{"compound": "triclinic CaLa(O₂)₂F", "space_group": "P1", "method": "DFT (r2SCAN)", "volume [Å³/atom]": 13}
{"compound": "orthorhombic Sr₂HfS₄", "space_group": "Pbca", "system": "no spin", "method": "r²SCAN+rVV10", "volume [Å³/atom]": 26}
{"compound": "orthorhombic CuGa₂O(SeO₃)₃", "space_group": "Pmna", "method": "DFT (r2SCAN)", "volume [Å³/atom]": 13, "experiment": "volume 13.09 Å³/atom (173 K, diffraction)"}
{"compound": "cubic TiCuNiGa", "space_group": "F4̄3m", "method": "LAK", "volume [Å³/atom]": 13}
{"compound": "RuGa2", "space_group": "Fddd", "system": "at 6 GPa", "method": "PET-OMat-S (machine-learned potential)", "volume [Å³/atom]": 14}
{"compound": "tetragonal AgNbMoAl", "space_group": "P4mm", "method": "hybrid DFT (HSE06)", "volume [Å³/atom]": 17}
{"compound": "Co3CuInSb", "space_group": "P3m1", "method": "SevenNet-l3i5 (machine-learned potential)", "volume [Å³/atom]": 14}
{"compound": "SnS2", "space_group": "Fdd2", "method": "DFT (r2SCAN)", "volume [Å³/atom]": 32}
{"compound": "orthorhombic SrLaCu", "space_group": "Cmcm", "method": "DFT (r2SCAN)", "volume [Å³/atom]": 35}
{"compound": "orthorhombic AgInS₂ (silver indium disulfide)", "space_group": "Pmn2₁", "method": "r²SCAN+rVV10", "volume [Å³/atom]": 25, "experiment": "AgInS2 (R-3m): volume 19.76 Å³/atom (diffraction)"}
{"compound": "hexagonal Sc₃PdGa₃Ge₂", "space_group": "P6̄2m", "method": "hybrid DFT (HSE06)", "volume [Å³/atom]": 17}
{"compound": "TbAu2Si2", "space_group": "I4/mmm", "method": "DFT (r2SCAN)", "volume [Å³/atom]": 18}